crystal, space group, functional, remark, ΔE_f [eV/atom], expt.
trigonal Li-Mn-Sn compound Li3Mn3Sn2, P-3m1, DFT-r2SCAN, -, -0.2, -
cubic molybdenum thallium chloride (MoTlCl6), Fm-3m, r2SCAN-L, doubtful: it includes the strain energy of another functional's geometry, -1.0, -
layered perovskite Sr2Nb2O7, Cmc2_1, BLYP, -, -3.1, -
NaCa3Gd4Ti3Ta4NbO28, P1, DFT-r2SCAN, -, -3.4, -
trigonal SiH, P-3m1, r2SCAN+rVV10, -, 0.0, -
Sc2Ru3Ga2, C2/m, DFT-r2SCAN, -, -0.5, -
tetragonal Ca-Mg-Ag compound Ca2MgAg, P4/mmm, DFT-r2SCAN, -, -0.2, -
hexagonal niobium selenide (Nb5Se8), P6_3/mmc, DFT-r2SCAN, -, -1.0, -
CuVO2, R-3m, r2SCAN+rVV10, -, -1.9, -
orthorhombic thallium silver telluride (TlAg5Te4), Immm, r2SCAN+rVV10, -, -0.1, -
cubic potassium sulfide (K2S), Fm-3m, optB86b-vdW, -, -1.2, "formation enthalpy = -380.6 kJ/mol (powder, 298.15 K, National Bureau of Standards selected value from evaluated thermochemical measurements)"
Gd2Cu(SO4)2(TeO3)2, P-1, r2SCAN+U, -, -2.1, -
orthorhombic lanthanum hafnium vanadium nitride (La2HfVN5), Cmc2_1, DFT-r2SCAN, -, -1.6, -
orthorhombic lanthanum lutetium telluride (LaLuTe3), Pnma, r2SCAN+rVV10, -, -1.7, -
monoclinic KAl2O2(PO4), C2/c, DFT-r2SCAN, -, -2.9, -
orthorhombic europium indium iodide (EuInI3), Cmcm, r2SCAN+rVV10, -, -1.3, -
Cs2PtAs, Amm2, r2SCAN+rVV10, -, -0.5, -
Tl2UI4F2, C2/m, r2SCAN+U, -, -1.7, -
tetragonal Li2EuGeO4, I-42m, DFT-r2SCAN, -, -2.4, -
monoclinic ordered K0.5Li0.5FeCl4, C2/m, r2SCAN+U+rVV10, -, -1.4, -
Hf3N4, C2/m, DFT-r2SCAN, -, -1.9, -
LaMoN3, P21/m, DFT-r2SCAN, -, -1.1, -
tetragonal Hf-Cu-Ga compound HfCuGa5, P4/mmm, r2SCAN+rVV10, -, -0.2, -
monoclinic HfPtSSe3, Pm, OFR2, doubtful: it includes the strain energy of another functional's geometry, -0.9, -